The (101̄0) surface plane of Ti₂SiC [#194] was studied in r2SCAN, where its adsorption energy of whole H2O in r2SCAN equals -0.96 eV.

Within HSE06+SOC, a Si/SiGe (25% Ge) heterostructure, pseudomorphic on Si₀.₇₅Ge₀.₂₅(001) is found to have an electron barrier from the first layer into the second of 0.202 eV, a hole barrier from the first layer into the second of -0.143 eV, a theoretical first layer's gap of 0.961 eV and a theoretical second layer's gap of 1.020 eV. When the interface of Si with Si0.75Ge0.25 is measured, the conduction band offset is 0 eV (in size, film, strained, on unstrained Si (y = 0), error 60 meV, in situ x-ray photoemission). When the interface of Si0.75Ge0.25 with Si is measured, the valence band offset is 0.13 eV (Si0.75Ge0.25's edge is the higher).

Mg₃Rh₄Bi [#166] was studied in r2SCAN, where its bulk modulus equals 138 GPa.

Within GW (G0W0@HSE06), As_P (site 4 of 4) in In₂GaBP₄ [#6] (substitution level 1/16) is found to have a theoretical widest gap near the Fermi level of 1.044 eV and a theoretical gap between filled and empty levels of 1.044 eV.

TlRuF₆ [#166] was studied in r2SCAN shifted to the HSE06 gap, where its theoretical onset above band gap equals 0.17 eV, its onset of direct absorption at 10 per μm equals 3.03 eV, its direct absorption at 589 nm equals 0.00 per μm and its efficiency of an ideal solar cell 0.5 μm thick by direct absorption equals 6.6 %.

Within r2SCAN, Ca₂Sb₂O₆(O₂) [#2] is found to have an elastic constant (C44) of 28.0 GPa, an elastic constant (C55) of 33.9 GPa, an elastic constant (C66) of 53.5 GPa, an elastic constant (C14) of -11.9 GPa, an elastic constant (C15) of 17.5 GPa and an elastic constant (C16) of -23.2 GPa.

ZrSnSe₃ [#12] was studied in HSE06, where its theoretical band gap equals 1.14 eV. In experiments on ZrSnSe3 (orthorhombic needle-like phase, Pnma), the band gap is 1.0 eV (single crystal, 300 K, spectroscopic ellipsometry).

Within G0W0+BSE, cesium hexafluoroosmate(V) [#148] is found to have a binding energy of the lowest direct exciton of 5.005 eV, an energy of the lowest bright exciton of 5.968 eV and a refractive index at 589 nm with excitons of 1.456.

Ba₂NiPdO₆ [#164] was studied in HSE06, where its theoretical band gap equals 3.03 eV.

KAuS [#62] was studied in r2SCAN, where its volume equals 31.0 Å³/atom. Experimentally, KAuS (Cmcm) has a volume of 26.89 Å³/atom (diffraction).

S_As in rhodium diarsenide [#14] (crystallographic site 4e, x/a = 0.16, y/b = 0.13, z/c = 0.82) was studied in r2SCAN with HSE06 band edges (remark: further charges may be stable), where its unpaired electrons (charge +1) equals 0.00 and its unpaired electrons (charge 0) equals 1.

Within r2SCAN, Zr₂Ni₂Sn [#136] is found to have a highest phonon frequency of 252 cm-1, a mean phonon frequency of 154 cm-1, a Debye temperature of the mean phonon frequency of 296 K, a widest phonon gap of 23 cm-1, a zero point energy of 28.7 meV/atom and an isochoric specific heat at 298 K of 0.284 J/(g K).

Within r2SCAN with HSE06 band edges, a film of Gd₃Si₅ on GaSb(100) (remark: this method failed a lab check: a barrier's change between two contacts on one III–V crystal; this method failed a lab check: a barrier's change between two nitrides or other such compounds on Si or Ge; 4f levels left out) is found to have an electron barrier of 0.25 eV and a hole barrier of 0.28 eV.

Within HSE06+SOC, holes in AuAlSe₂ [#84] is found to have a Seebeck coefficient at 300 K (doping 1e+18 per cm³) of 511 μV/K, a Seebeck coefficient at 300 K (doping 1e+19 per cm³) of 315 μV/K, a Seebeck coefficient at 300 K (doping 1e+20 per cm³) of 137 μV/K and a Seebeck coefficient at 300 K (doping 1e+21 per cm³) of 34 μV/K.

Ti₂IrN [#166] was studied in r2SCAN, where its interband ε2 (3 eV) equals 15 and its interband ε2 (5 eV) equals 12.

Within r2SCAN, YMg₃Rh₄ [#123] is found to have a field gradient Vzz (Y) of 0.32 ×10²¹ V/m², a field gradient's asymmetry (Y) of 0.00, a field gradient Vzz (Rh) of -3.08 ×10²¹ V/m² and a field gradient's asymmetry (Rh) of 0.58.

Within r2SCAN, Ba₂AlSi [#38] is found to have a magnetisation of 0.064 T and a spin polarisation at Fermi level of -16 %.

Within HSE06, LaTa₃O₆ [#193] (remark: without LO-TO splitting) is found to have a top optical phonon of 696 cm-1.

CaTiVO₅ [#15] was studied in r2SCAN+U, where its magnetisation equals 0.12 T.

Ti5Si3C [P63/mcm] was studied in r2SCAN, where its mean interband ε2 from 800 to 2500 nm equals 27.

barium pyroarsenate [#2] was studied in r2SCAN shifted to the HSE06 gap, where its refractive index at long wavelengths equals 1.73, its electronic permittivity equals 2.98, its refractive index at 589 nm equals 1.75, its birefringence at long wavelengths equals 0.014, its birefringence at 589 nm equals 0.015 and its Abbe number equals 53.

Sr₂Zn₃Sn [#69] was studied in r2SCAN, where its absorption of a small sphere in water (400 to 700 nm) equals 30 μm²/μm³ and its absorption of a small sphere in water (700 to 1350 nm) equals 5.5 μm²/μm³.

LiPb₂Br₄Cl [#12] was studied in r2SCAN+rVV10, where its hole mass (at 15° from the normal to the bc plane) equals 0.76 m_e, its hole mass (along b) equals 0.97 m_e and its hole mass (at 15° from c) equals 6.3 m_e.

yttrium hexaboride [#221] was studied in r2SCAN, where its field gradient Vzz (Y) equals 0.00 ×10²¹ V/m², its field gradient Vzz (B) equals -1.19 ×10²¹ V/m², its field gradient's asymmetry (B) equals 0.00, its quadrupole coupling size (B) equals 1.17 MHz and its highest NQR line (B) equals 0.585 MHz.

The 193Ir Mössbauer spectrum of Rh3Ir2Pt4 [C2/m] was studied in r2SCAN, where its isomer shift against Ir metal (Ir) equals 0.03 mm/s.

Within r2SCAN+U and HSE06, CsMnP₄O₁₂ [#4] is found to have an elastic constant (C46) of -8.1 GPa.

Within r2SCAN, La₂Co₂AlC [#71] is found to have a mean phonon frequency (La) of 93 cm-1, a mean phonon frequency (Co) of 186 cm-1, a mean phonon frequency (Al) of 250 cm-1 and a mean phonon frequency (C) of 525 cm-1.

Within r2SCAN+SOC, electrons in β-V2O5 [P21/m] is found to have a Seebeck coefficient at 600 K (doping 1e+18 per cm³) of -674 μV/K, a Seebeck coefficient at 600 K (doping 1e+19 per cm³) of -475 μV/K, a Seebeck coefficient at 600 K (doping 1e+20 per cm³) of -280 μV/K and a Seebeck coefficient at 600 K (doping 1e+21 per cm³) of -111 μV/K.

Within r2SCAN+rVV10 shifted to the HSE06 gap, KSrGeCl₅ [#15] is found to have an onset of direct absorption at 1 per μm of 4.93 eV, a theoretical onset above band gap of 0.03 eV, an onset of direct absorption at 10 per μm of 5.02 eV, a direct absorption at 589 nm of 0.00 per μm and an efficiency of an ideal solar cell 0.5 μm thick by direct absorption of 0.0 %.

Within r2SCAN, YWN3 [R3c] is found to have a density of 8.55 g/cm³.

Within r2SCAN, double perovskite Ba₂CaIrO₆ (absolute temperature 600 K) is found to have a median free path (heat carriers) of 2.4 nm, a median speed (heat carriers) of 2.5 km/s and a median lifetime (heat carriers) of 1.5 ps.

a BaSnO₃/PbTiO₃ heterostructure, pseudomorphic on PrScO₃(001) was studied in a dielectric-dependent hybrid+SOC, where its hole barrier from the first layer into the second equals -1.65 eV, its theoretical first layer's gap equals 3.55 eV and its theoretical second layer's gap equals 2.30 eV.